| Compound | Space group | Case | Theory | Computed band gap [eV] | measured |
|---|---|---|---|---|---|
| Al3CoRu2 | #123 | - | GGA-PBEsol | 0.0 | - |
| MgRuSn | #47 | using the MgRuGa cell parameters | LDA | 0.0 | - |
| Ag2Ca3P4Zn2 | #164 | - | r²SCAN+SOC | 0.0 | - |
| hexagonal lithium iodide | - | - | r²SCAN+rVV10 | 5.0 | LiI (P63mc): optical gap = 6.12 eV (film, exciton spectrum) |
| Na7O6Sb | #146 | - | r²SCANh | 3.4 | - |
| C6Hf8Nb | #12 | - | HSE03 | 0.0 | - |
| CH4N2S | Pmc21 | - | HSE06 | 4.5 | - |
| Cs2In2(Te4O10)(TeO3)2 | P-1 | on the r2SCAN structure | r²SCAN0 | 5.4 | - |
| BaNpO4(OH)·H2O | #2 | - | HSE06 | 3.6 | - |
| Mo6NbW3 | #11 | - | r²SCAN | 0.0 | - |
| Br4CsSc | #15 | - | HSE06 | 4.2 | - |
| LaTe2Y | #166 | - | HSE06 | 0.0 | - |
| AsS2 | #4 | - | HSE06 | 2.1 | - |
| Ba5OSe4 | #71 | - | GGA-PBEsol | 1.7 | - |
| Tl2TeF | C2/m | - | HSE06 | 1.5 | - |
| CCl2Eu2N2 | #12 | (1 0 0) face, d_slab = 9.4 Å | HSE06 | 1.9 | - |
| AlHfPd6 | #65 | ordered Cmmm structure | mBEEF | 0.0 | - |
| GeO8SiTaY | #119 | - | HSE06@PBE | 5.5 | - |
| Co2GeLa2 | #15 | - | HSE06 | 0.0 | - |
| Tl2S | R3 | - | r²SCAN+rVV10 | 1.2 | band gap = 1.12 eV (anti-CdI2-type superstructure, optical absorption) |
| H6Sc2W | #225 | - | HSE06 | 1.5 | - |
| CdCu2Se4Si | #121 | - | optB86b-vdW+U | 0.6 | - |
| YNiRhSi2 | I-4m2 | - | HSE06 | 0.0 | - |
| stannite-type CZGeSe | - | - | vdW-DF2 | 0.0 | Cu2ZnGeSe4 (phase not stated): band gap = 1.63 eV (direct) |